Computed values

r²SCAN+U gives gillespite-type SrCrSi4O10 an isochoric heat capacity (50 K) of 46 J/(mol K), an isochoric heat capacity (100 K) of 107 J/(mol K), an isochoric heat capacity (200 K) of 200 J/(mol K), an isochoric heat capacity (298 K) of 259 J/(mol K), an isochoric heat capacity (600 K) of 344 J/(mol K) and an isochoric heat capacity (1000 K) of 376 J/(mol K). r2SCAN meta-GGA gives Rh2VSn (I4/mmm) an isochoric heat capacity (50 K) of 27.2 J/(mol K), an isochoric heat capacity (100 K) of 64.8 J/(mol K), an isochoric heat capacity (200 K) of 88.4 J/(mol K), an isochoric heat capacity (298 K) of 94.4 J/(mol K), an isochoric heat capacity (600 K) of 98.4 J/(mol K) and an isochoric heat capacity (1000 K) of 99.2 J/(mol K). r²SCAN+rVV10 predicts that ordered Hf0.75Zr0.25S2 (R-3m) has an isochoric heat capacity (50 K) of 16.5 J/(mol K), an isochoric heat capacity (100 K) of 37.2 J/(mol K), an isochoric heat capacity (200 K) of 60.0 J/(mol K), an isochoric heat capacity (298 K) of 67.5 J/(mol K), an isochoric heat capacity (600 K) of 72.9 J/(mol K) and an isochoric heat capacity (1000 K) of 74.1 J/(mol K). r2SCAN meta-GGA predicts that Ag2CuInS4 (I-4) has an isochoric heat capacity (50 K) of 69.6 J/(mol K), an isochoric heat capacity (100 K) of 121.6 J/(mol K), an isochoric heat capacity (200 K) of 170.4 J/(mol K), an isochoric heat capacity (298 K) of 184.8 J/(mol K), an isochoric heat capacity (600 K) of 196.0 J/(mol K) and an isochoric heat capacity (1000 K) of 198.4 J/(mol K). In experiments on Ti3O5 (C2/m), the heat capacity is 154.8 J/(mol K) (298.15 K, evaluated compilation). r²SCAN+U predicts that Ti3O5 (C2/m) has an isochoric heat capacity (50 K) of 12.8 J/(mol K), an isochoric heat capacity (100 K) of 51.2 J/(mol K), an isochoric heat capacity (200 K) of 116.0 J/(mol K), an isochoric heat capacity (298 K) of 150.4 J/(mol K), an isochoric heat capacity (600 K) of 184.8 J/(mol K) and an isochoric heat capacity (1000 K) of 193.6 J/(mol K). r2SCAN meta-GGA gives AgInF4 (P21/c) an isochoric heat capacity (50 K) of 45.0 J/(mol K), an isochoric heat capacity (100 K) of 81.0 J/(mol K), an isochoric heat capacity (200 K) of 117.0 J/(mol K), an isochoric heat capacity (298 K) of 132.0 J/(mol K), an isochoric heat capacity (600 K) of 144.6 J/(mol K) and an isochoric heat capacity (1000 K) of 147.6 J/(mol K). r²SCAN+U gives AgCoRhF6 (P312) an isochoric heat capacity (50 K) of 46.8 J/(mol K), an isochoric heat capacity (100 K) of 99.0 J/(mol K), an isochoric heat capacity (200 K) of 162.0 J/(mol K), an isochoric heat capacity (298 K) of 190.8 J/(mol K), an isochoric heat capacity (600 K) of 215.1 J/(mol K) and an isochoric heat capacity (1000 K) of 220.5 J/(mol K). When TeO2 (tetragonal, P41212) is measured, the heat capacity is 63.99 J/(mol K) (298 K). r²SCAN+rVV10 predicts that TeO2 (P-1) has an isochoric heat capacity (50 K) of 12.9 J/(mol K), an isochoric heat capacity (100 K) of 28.2 J/(mol K), an isochoric heat capacity (200 K) of 48.3 J/(mol K), an isochoric heat capacity (298 K) of 59.1 J/(mol K), an isochoric heat capacity (600 K) of 69.9 J/(mol K) and an isochoric heat capacity (1000 K) of 72.9 J/(mol K). r²SCAN+rVV10 gives Ca6P3N (R-3) an isochoric heat capacity (50 K) of 46 J/(mol K), an isochoric heat capacity (100 K) of 127 J/(mol K), an isochoric heat capacity (200 K) of 202 J/(mol K), an isochoric heat capacity (298 K) of 226 J/(mol K), an isochoric heat capacity (600 K) of 243 J/(mol K) and an isochoric heat capacity (1000 K) of 247 J/(mol K). r²SCAN+rVV10 predicts that Tl2CdBr4 (Pbam) has an isochoric heat capacity (50 K) of 116.2 J/(mol K), an isochoric heat capacity (100 K) of 154.7 J/(mol K), an isochoric heat capacity (200 K) of 169.4 J/(mol K), an isochoric heat capacity (298 K) of 172.2 J/(mol K), an isochoric heat capacity (600 K) of 174.3 J/(mol K) and an isochoric heat capacity (1000 K) of 174.3 J/(mol K). r2SCAN meta-GGA predicts that inverse spinel MgIn2O4 (Imma) has an isochoric heat capacity (50 K) of 18.9 J/(mol K), an isochoric heat capacity (100 K) of 52.5 J/(mol K), an isochoric heat capacity (200 K) of 107.8 J/(mol K), an isochoric heat capacity (298 K) of 135.8 J/(mol K), an isochoric heat capacity (600 K) of 163.1 J/(mol K) and an isochoric heat capacity (1000 K) of 170.1 J/(mol K). r2SCAN meta-GGA gives SrVO3Cl (Pnma) an isochoric heat capacity (50 K) of 28.2 J/(mol K), an isochoric heat capacity (100 K) of 63.6 J/(mol K), an isochoric heat capacity (200 K) of 99.6 J/(mol K), an isochoric heat capacity (298 K) of 118.2 J/(mol K), an isochoric heat capacity (600 K) of 138.6 J/(mol K) and an isochoric heat capacity (1000 K) of 145.2 J/(mol K). r2SCAN meta-GGA gives Mg2ZnSe2S (Cmc21) an isochoric heat capacity (50 K) of 39.6 J/(mol K), an isochoric heat capacity (100 K) of 82.8 J/(mol K), an isochoric heat capacity (200 K) of 124.2 J/(mol K), an isochoric heat capacity (298 K) of 136.8 J/(mol K), an isochoric heat capacity (600 K) of 146.4 J/(mol K) and an isochoric heat capacity (1000 K) of 148.2 J/(mol K). Experiment gives AlNbO4 (C2/m) a heat capacity of 98.88 J/(mol K) (polycrystal, 273 K, DSC). r2SCAN meta-GGA predicts that AlNbO4 (I41md) has an isochoric heat capacity (50 K) of 9.0 J/(mol K), an isochoric heat capacity (100 K) of 32.4 J/(mol K), an isochoric heat capacity (200 K) of 79.2 J/(mol K), an isochoric heat capacity (298 K) of 106.2 J/(mol K), an isochoric heat capacity (600 K) of 135.6 J/(mol K) and an isochoric heat capacity (1000 K) of 144.6 J/(mol K). r²SCAN+U gives Bi6CoO8(SO4)2 (C2) an isochoric heat capacity (50 K) of 145 J/(mol K), an isochoric heat capacity (100 K) of 258 J/(mol K), an isochoric heat capacity (200 K) of 392 J/(mol K), an isochoric heat capacity (298 K) of 470 J/(mol K), an isochoric heat capacity (600 K) of 568 J/(mol K) and an isochoric heat capacity (1000 K) of 600 J/(mol K). r2SCAN meta-GGA gives YSiF7 (P21) an isochoric heat capacity (50 K) of 26.1 J/(mol K), an isochoric heat capacity (100 K) of 71.1 J/(mol K), an isochoric heat capacity (200 K) of 136.8 J/(mol K), an isochoric heat capacity (298 K) of 171.0 J/(mol K), an isochoric heat capacity (600 K) of 207.9 J/(mol K) and an isochoric heat capacity (1000 K) of 217.8 J/(mol K). r2SCAN meta-GGA gives Al5O8 (P63mc) an isochoric heat capacity (50 K) of 8 J/(mol K), an isochoric heat capacity (100 K) of 47 J/(mol K), an isochoric heat capacity (200 K) of 148 J/(mol K), an isochoric heat capacity (298 K) of 216 J/(mol K), an isochoric heat capacity (600 K) of 290 J/(mol K) and an isochoric heat capacity (1000 K) of 311 J/(mol K). r²SCAN+U predicts that SrTi4O8 (P-1) has an isochoric heat capacity (50 K) of 31 J/(mol K), an isochoric heat capacity (100 K) of 87 J/(mol K), an isochoric heat capacity (200 K) of 188 J/(mol K), an isochoric heat capacity (298 K) of 244 J/(mol K), an isochoric heat capacity (600 K) of 300 J/(mol K) and an isochoric heat capacity (1000 K) of 315 J/(mol K). r2SCAN meta-GGA predicts that Mg2ZnRuO6 (R3) has an isochoric heat capacity (50 K) of 21 J/(mol K), an isochoric heat capacity (100 K) of 67 J/(mol K), an isochoric heat capacity (200 K) of 148 J/(mol K), an isochoric heat capacity (298 K) of 191 J/(mol K), an isochoric heat capacity (600 K) of 232 J/(mol K) and an isochoric heat capacity (1000 K) of 243 J/(mol K). As measured, MoSe2 (P63/mmc) has a heat capacity of 70.584 J/(mol K) (298.15 K). r²SCAN+rVV10 gives 2H-MoSe2 an isochoric heat capacity (50 K) of 14.1 J/(mol K), an isochoric heat capacity (100 K) of 39.3 J/(mol K), an isochoric heat capacity (200 K) of 61.8 J/(mol K), an isochoric heat capacity (298 K) of 68.4 J/(mol K), an isochoric heat capacity (600 K) of 73.2 J/(mol K) and an isochoric heat capacity (1000 K) of 74.1 J/(mol K). r2SCAN meta-GGA predicts that Dy3CoGaSe7 (P63) has an isochoric heat capacity (50 K) of 120 J/(mol K), an isochoric heat capacity (100 K) of 220 J/(mol K), an isochoric heat capacity (200 K) of 275 J/(mol K), an isochoric heat capacity (298 K) of 288 J/(mol K), an isochoric heat capacity (600 K) of 296 J/(mol K) and an isochoric heat capacity (1000 K) of 299 J/(mol K). r²SCAN+U gives SrCo3(PO4)3 (Imma) an isochoric heat capacity (50 K) of 42 J/(mol K), an isochoric heat capacity (100 K) of 129 J/(mol K), an isochoric heat capacity (200 K) of 249 J/(mol K), an isochoric heat capacity (298 K) of 319 J/(mol K), an isochoric heat capacity (600 K) of 416 J/(mol K) and an isochoric heat capacity (1000 K) of 450 J/(mol K). r2SCAN meta-GGA gives Y3O2(SeO3)2Cl (Pnma) an isochoric heat capacity (50 K) of 52 J/(mol K), an isochoric heat capacity (100 K) of 133 J/(mol K), an isochoric heat capacity (200 K) of 227 J/(mol K), an isochoric heat capacity (298 K) of 274 J/(mol K), an isochoric heat capacity (600 K) of 325 J/(mol K) and an isochoric heat capacity (1000 K) of 340 J/(mol K). r²SCAN+U gives FeTi2O5 (Cmcm) an isochoric heat capacity (50 K) of 16.0 J/(mol K), an isochoric heat capacity (100 K) of 55.2 J/(mol K), an isochoric heat capacity (200 K) of 117.6 J/(mol K), an isochoric heat capacity (298 K) of 150.4 J/(mol K), an isochoric heat capacity (600 K) of 184.0 J/(mol K) and an isochoric heat capacity (1000 K) of 193.6 J/(mol K). In the lab, Si (α) shows a heat capacity of 19.7 J/(mol K). r2SCAN meta-GGA predicts that open-framework Si (Si24) (Cmcm) has an isochoric heat capacity (50 K) of 0.28 k_B per atom, an isochoric heat capacity (100 K) of 0.89 k_B per atom, an isochoric heat capacity (200 K) of 1.89 k_B per atom, an isochoric heat capacity (298 K) of 2.38 k_B per atom, an isochoric heat capacity (600 K) of 2.81 k_B per atom and an isochoric heat capacity (1000 K) of 2.93 k_B per atom. r2SCAN meta-GGA gives Mn2TiS4 (Imma) an isochoric heat capacity (50 K) of 37.8 J/(mol K), an isochoric heat capacity (100 K) of 93.1 J/(mol K), an isochoric heat capacity (200 K) of 144.2 J/(mol K), an isochoric heat capacity (298 K) of 159.6 J/(mol K), an isochoric heat capacity (600 K) of 170.8 J/(mol K) and an isochoric heat capacity (1000 K) of 172.9 J/(mol K). r2SCAN meta-GGA gives Zn2MoO4(TeO3) (P21) an isochoric heat capacity (50 K) of 51 J/(mol K), an isochoric heat capacity (100 K) of 109 J/(mol K), an isochoric heat capacity (200 K) of 176 J/(mol K), an isochoric heat capacity (298 K) of 211 J/(mol K), an isochoric heat capacity (600 K) of 253 J/(mol K) and an isochoric heat capacity (1000 K) of 266 J/(mol K). r2SCAN meta-GGA gives Y3MgO (Pm-3m) an isochoric heat capacity (50 K) of 31.5 J/(mol K), an isochoric heat capacity (100 K) of 73.0 J/(mol K), an isochoric heat capacity (200 K) of 106.0 J/(mol K), an isochoric heat capacity (298 K) of 115.5 J/(mol K), an isochoric heat capacity (600 K) of 122.5 J/(mol K) and an isochoric heat capacity (1000 K) of 124.0 J/(mol K). r²SCAN+rVV10 gives Bi2MnSe4 (C2/m) an isochoric heat capacity (50 K) of 84.0 J/(mol K), an isochoric heat capacity (100 K) of 138.6 J/(mol K), an isochoric heat capacity (200 K) of 163.8 J/(mol K), an isochoric heat capacity (298 K) of 169.4 J/(mol K), an isochoric heat capacity (600 K) of 173.6 J/(mol K) and an isochoric heat capacity (1000 K) of 174.3 J/(mol K). r²SCAN+rVV10 predicts that Ba4In2Te2Se5 (P4/mbm) has an isochoric heat capacity (50 K) of 174 J/(mol K), an isochoric heat capacity (100 K) of 264 J/(mol K), an isochoric heat capacity (200 K) of 307 J/(mol K), an isochoric heat capacity (298 K) of 316 J/(mol K), an isochoric heat capacity (600 K) of 322 J/(mol K) and an isochoric heat capacity (1000 K) of 324 J/(mol K). r²SCAN+rVV10 predicts that BiScTe3 (R3m) has an isochoric heat capacity (50 K) of 64.5 J/(mol K), an isochoric heat capacity (100 K) of 100.5 J/(mol K), an isochoric heat capacity (200 K) of 117.5 J/(mol K), an isochoric heat capacity (298 K) of 121.5 J/(mol K), an isochoric heat capacity (600 K) of 124.0 J/(mol K) and an isochoric heat capacity (1000 K) of 124.5 J/(mol K). r2SCAN meta-GGA predicts that ordered BeTe0.5S0.5 (I-42d) has an isochoric heat capacity (50 K) of 6.8 J/(mol K), an isochoric heat capacity (100 K) of 16.6 J/(mol K), an isochoric heat capacity (200 K) of 31.2 J/(mol K), an isochoric heat capacity (298 K) of 39.2 J/(mol K), an isochoric heat capacity (600 K) of 46.8 J/(mol K) and an isochoric heat capacity (1000 K) of 48.8 J/(mol K).